First-principles data

RbVBr3 (P63/mmc) by r²SCAN+U+rVV10 -> distance to the next valence band of its spin 0.00 eV
Ba2RuO5 (P4/mmm) by r²SCAN -> net moment 0.00 μB/atom
La2MnGaO6 (P21/c), (010) face, outermost layer 2 O, subsurface La, from the bulk band edges by r²SCAN+U -> surface electron affinity 3.76 eV
zinc antimonate (P42/mnm), geometry optimized with r2SCAN by G0W0@r²SCAN -> calculated least direct gap 3.24 eV; vs experimental value: band gap = 3.35 eV (powder, UV-vis diffuse reflectance)
C-type yttrium(III) oxide, substitutional Zr impurity at the Y site next to a substitutional Zr impurity at the Y site (Zr_Y–Zr_Y) by r²SCAN -> metastable transition level above valence band (+2/+1) 4.09 eV, metastable transition level above valence band (+1/0) 4.04 eV
SrPd4Cu2Ga (R-3m) by r²SCAN -> resistivity times mean free path along worst axis 30.8 ×10⁻¹⁶ Ω m²
Ag6Zn5 (C2/m) by r²SCAN -> unscreened plasma energy of free electrons 7.14 eV, least unscreened plasma energy over polarisations 6.02 eV, lowest plasmon 8.66 eV, plasmonic quality −ε1/ε2 at 633 nm 1.1, sunlight absorbed by an opaque piece 21 %, daylight through a 10 nm film 23 %
AgScSnS3 (Cmcm) by r²SCAN -> electron mass (along b) 0.53 m_e, electron mass (along a) 0.56 m_e, electron mass (along c) 0.91 m_e
C2H6Cu (P21/c) by optB86b-vdW -> density of states within about 0.4 eV of the Fermi level 0.088 states/eV per atom
Zr2AuAl2 (P4/mbm) by r²SCAN -> plasma frequency 2.47 eV, rms Fermi velocity 4.09 ×10⁵ m/s, resistivity times mean free path 33.6 ×10⁻¹⁶ Ω m², lowest plasma frequency 1.66 eV, highest plasma frequency 3.59 eV, resistivity times mean free path along best axis 16.0 ×10⁻¹⁶ Ω m²
RbPSeS2 (Immm), T = 300 K by r²SCAN+rVV10 -> lattice thermal conductivity 0.71 W/(m K), isotopically pure lattice thermal conductivity 0.71 W/(m K), lattice thermal conductivity in 100 nm grains 0.61 W/(m K), lattice thermal diffusivity 0.53 mm²/s, isochoric heat capacity 1.33 MJ/(m³ K), heat capacity weighted anharmonic linewidth percent of frequency 7.0
CsMnP (P4/nmm), T = 600 K by r²SCAN+rVV10 -> cubic forces at classical thermal displacements percent of harmonic 29, four phonon percent of heat carrying phonons scattering 19, tunnelling percent of conductivity 4
Ca5Al6V4O24 (I4122) by HSE06 -> volume 11.4 Å³/atom
MnGeOSe (P4/nmm) by r²SCAN+rVV10 -> mean Bader basin volume (Mn) 12.1 Å³, mean Bader basin volume (Ge) 22.4 Å³, mean Bader basin volume (O) 20.4 Å³, mean Bader basin volume (Se) 29.3 Å³
ScNiRhPt (Pmmm) by r²SCAN + SOC -> spin magnetisation 0.21 T
BaCaO2 (Pnma), Li on Ca's site by HSE06 (remark: further charges may be stable) -> transition level above valence band (+1/0) 0.43 eV, transition level below conduction band (+1/0) 3.84 eV, transition level above valence band (0/-1) 0.58 eV, transition level below conduction band (0/-1) 3.69 eV
CaTe2O5 (P21/c), substitutional F impurity at the O site (F_O), site 4e, (x, y, z) = (0.48, 0.61, 0.09), μ limit with the lowest defect E_form by r²SCAN with HSE06 band edges (remark: further charges may be stable) -> formation energy with Fermi level in mid gap 0.72 eV
SrGaH5 (Pnma) by r²SCAN -> bulk over shear modulus 1.64, longitudinal sound speed 4.01 km/s, transverse sound speed 2.33 km/s, mean sound speed 2.58 km/s, Debye temperature 331 K, minimum lattice thermal conductivity 0.89 W/(m K)
Ba2Ti3Ta4O18 (P21/c) by r²SCAN -> electrons per atom (filled shells, Ba 5p) 5.9, band centre from the valence band top (filled shells, Ba 5p) -10.12 eV, electrons per atom (filled shells, Ti 3d) 1.9, band centre from the valence band top (filled shells, Ti 3d) -2.86 eV, electrons per atom (filled shells, Ta 5d) 2.3, band centre from the valence band top (filled shells, Ta 5d) -3.48 eV
Ti3Fe2Ga3 (P-62m) by r²SCAN -> lowest optical phonon at the zone centre (negative if imaginary) 124.1 cm⁻¹
InGeTe3 (P-31m) by r²SCAN+rVV10 and r²SCAN -> electron Frohlich coupling 0.502, electron polaron binding 8.1 meV, electron polaron mass 0.41 m_e, mean longitudinal polar phonon 16 meV
Mg2PdO4 (Imma), holes by r²SCAN + SOC (remark: The undoped crystal's own electrons and holes change the coefficient by 10 μV/K or more up to 10¹⁹ per cm³ at 900 K, and the second set's often at heavier doping and lower temperature too. Those values hang on the gap, and on giving electrons and holes the same relaxation time. r2SCAN usually makes a gap too narrow. HSE06 gives these bands a gap of 2.47 eV) -> highest power factor over relaxation time (with a coefficient of at least 100 microvolt per K, 300 K) 11 ×10¹⁰ W/(m K² s)
Co3Ir (Pmmn) by r²SCAN -> nearest neighbours (Co–Co) 2.50 Å, nearest neighbours (Co–Ir) 2.55 Å
TiNiB4 (P6/mmm) by r²SCAN -> unscreened plasma energy of free electrons 2.34 eV, least unscreened plasma energy over polarisations 2.24 eV, lowest plasmon 11.67 eV, sunlight absorbed by an opaque piece 46 %, daylight through a 10 nm film 29 %, width of hyperbolic range 0.00 eV